{"formula": "GeTc2O6", "sg": "P42/mnm", "xc": "DFT-r2SCAN", "max. atomic moment [Bohr magnetons]": 1.54, "magnetic polarization J [T]": 0.00, "energy advantage of parallel spin alignment over the best alternative arrangement [meV per magnetic atom]": -217}
{"formula": "rubidium tetrafluoroaurate(III)", "sg": "I4/mcm, #140", "xc": "r2SCAN+rVV10", "energy above the lowest-energy combination of other phases [meV per atom]": 11}
{"formula": "Pb2LiRbTe3", "sg": "R3m, #160", "case": "gap: HSE06, wavelength: 589, thickness: 500", "xc": "an independent-particle absorption spectrum (r2SCAN+rVV10, shifted to HSE06's gap)", "calculated offset of the absorption edge above E_g [eV]": 0.07, "polarization-dependent absorption edge shift [eV]": 0.00}
{"formula": "LiPd", "sg": "P-6m2", "xc": "DFT-PBEsol", "cell volume per atom [Å^3/atom]": 13.5, "measured": "volume = 13.70 Å³/atom (diffraction)"}
{"formula": "PtBa2K2", "sg": "R3m, #160", "xc": "r2SCAN+rVV10", "fraction of incident solar radiation absorbed by a flat surface [%]": 47}
{"formula": "WCsOF5", "sg": "P1, #1", "xc": "HSE06+D3", "calculated band gap [eV]": 6.14}
{"formula": "TaW2Cu", "sg": "F-43m", "xc": "DFT-PBEsol", "remark": "without LO-TO splitting", "ω_max(Γ) [cm^-1]": 188}
{"formula": "IrSr2H5", "sg": "P4/nmm, #129", "xc": "DFT-HSE06", "calculated band gap [eV]": 1.26}